Calculated properties

[r2SCAN] AlBaGe in P-6m2: Al–Ge nearest-neighbor distance = 2.51 angstrom, Ba–Al nearest-neighbor distance = 3.62 angstrom
[PBEsol] CuIr2Y2 in Immm, -1.5% uniaxial strain along [010] (remark: without LO-TO splitting): ω_max(Γ) = 222 cm-1
[rev-vdW-DF2] NaHSe in C2/m: lowest photon energy hν with α ≥ 10 μm⁻¹ = 3.533 eV, 589 nm reflectivity = 11.71 %, RI at 589 nm = 2.040, k (589 nm) = 0.001, RI at 193 nm = 1.660
[r2SCAN] ScCo4Zn in F-43m: density = 7.44 g/cm³
[LDA] GaS in R-3m, -0.5% uniaxial strain along [0001]: average volume per atom = 20.7 Å3/atom [measured: unstrained GaS (P63/mmc): volume 21.57 Å³/atom (diffraction)]
[r2SCAN] β-BeO: Be–O nearest-neighbor distance = 1.61 angstrom
[r2SCAN+rVV10] P4/nmm LaOCl(001) on Im-3m Ta(110) (remark: this method missed its lab check): static relative permittivity of the film normal to the interface = 10.5
[HSE06] Br8In3Tl in C2/m: calculated bandgap energy = 3.34 eV
[mBEEF] CaRb2S4Zn2 in C2/m (remark: doubtful: it includes the strain energy of another functional's geometry): E_f = -1.41 eV/atom
[r2SCAN] gamma-Li3PS4: maximum Pockels coefficient r_max = 0.93 pm/V, largest product of the cubed refractive index and the Pockels coefficient = 7.06 pm/V, highest n³r normalized by the relative permittivity in the field direction = 1.19 pm/V
[r2SCAN] NSnY2 in P63/mmc: unscreened plasma energy of the conduction electrons = 3.85 eV, smallest eigenvalue of the unscreened plasma frequency tensor = 1.75 eV, ħω of the lowest plasmon = 8.13 eV, negative of the ratio of the real to the imaginary part of the permittivity at 633 nm = 0.11, total solar absorptance of an opaque surface = 45 %
[r2SCAN] InNi2P in Pmmn: resistivity–mean free path product along the worst axis = 21.8 ×10⁻¹⁶ Ω m²
[PBEsol] Ge6SiSn in I-4: average volume per atom = 23.7 Å3/atom
[Boltzmann equation in PET-MAD, on a structure that the potential relaxed and DFT didn't] O2Si in I-42d, temperature: 300: MLIP-BTE ⟨κ_lat⟩ at room temperature = 12.43 W/(m K), maximum directional lattice thermal conductivity κ_lat at room temperature (BTE with MLIP force constants) = 13.14 W/(m K), lattice contribution to the thermal conductivity at room temperature, minimized over direction (Boltzmann equation, ML interatomic potential) = 10.99 W/(m K), ratio of largest to smallest principal lattice thermal conductivity at room temperature from the phonon Boltzmann equation with a machine-learnt potential = 1.20, average isotopically pure lattice thermal conductivity at room temperature (BTE, machine-learning potential) = 12.45 W/(m K), mean relative phonon linewidth at room temperature (BTE, machine-learning potential) = 2.39 % [measured: O2Si (amorphous, fused silica (transparent)): thermal conductivity 1.38 W/(m K)]
[MS-B86bl] BaBiIn3 in Fmm2: calculated bandgap energy = 0.00 eV
[rMS-RPBEl] Hf2WPt in Fm-3m: average volume per atom = 17.7 Å3/atom
[r2SCAN+rVV10] melt-quenched amorphous 41.8La2O3–58.2SiO2 (mol%) (remark: a learned potential made the glass): Cahill-Pohl minimum thermal conductivity at room temperature = 0.79 W/(m K), Cahill–Pohl κ_min(T → ∞) = 0.86 W/(m K), longitudinal acoustic velocity = 4.67 km s⁻¹, shear-wave velocity VS = 2.30 km s⁻¹
[r2SCAN] VRh3/AlGaN2 (0001) Schottky contact: specific interface energy γi = 1.90 J m⁻²
[r2SCAN with HSE06 band edges] N3WY in P21/m, niobium incorporated on the tungsten sublattice, in equilibrium with the phases into which the crystal would decompose (remark: further charges may be stable): formation energy at the VBM for charge state 0 = 2.06 eV, formation energy at the VBM for charge state -1 = 2.61 eV
[r2SCAN] O14P2Pb3WZn3 in P321: maximum Pockels coefficient r_max = 6.22 pm/V, largest product of the cubed refractive index and the Pockels coefficient = 51.2 pm/V, highest n³r normalized by the relative permittivity in the field direction = 2.17 pm/V
[r2SCAN+rVV10] Al2In2LiSb3Te2 in I-4m2: density = 4.81 g/cm³, E_hull (compound itself excluded from the hull) = 24 meV per atom, cohesive energy (E_coh) = 3.21 eV/atom
[HSE06] Ga4MgS7 in Pmn21: calculated bandgap energy = 3.45 eV
[r2SCAN+rVV10] Cs2I5Sb in I4mm: magnitude of e²qQ/h at the Sb site = 136 MHz, maximum antimony nuclear quadrupole resonance (NQR) frequency = 40.7 MHz
[r2SCAN+rVV10] C6H6CdN10O2S in P-1: E_f = 0.02 eV/atom
[PBEsol+U] Ni3Cr2O8 in C2221: elastic constant C11 = 208 GPa, elastic constant C12 = 88.1 GPa, elastic constant C13 = 92.8 GPa, elastic constant C22 = 228 GPa, elastic constant C23 = 93.0 GPa, elastic constant C33 = 213 GPa
[HSE06] MnP4Ru in P2/m: calculated bandgap energy = 0.00 eV
[HSE06] Ru3Ni3Ge2Si2 in Cm: DOS near EF (about ±0.2 eV) = 0.386 states/eV per atom
[mBEEF] BiRuSe in P21/c (remark: doubtful: it includes the strain energy of another functional's geometry): E_f = -0.25 eV/atom
[PET-MAD] B4CaNb in P6/mmm, temperature: 1600: CTE anisotropy Δα (max − min over a, b and c) between 300 K and 1600 K, from MD using a universal MLIP = 2.9 ppm/°C
[r2SCAN] BeCrLuO4 in Pnma: average volume per atom = 10.5 Å3/atom
[r2SCAN+rVV10] Ag2PbSSe in I4cm: E_f = -0.29 eV/atom
[r2SCAN+rVV10] CuIn3Se5 in P1, neutral vacant copper site, Cu-rich: defect formation enthalpy ΔHf = 0.84 eV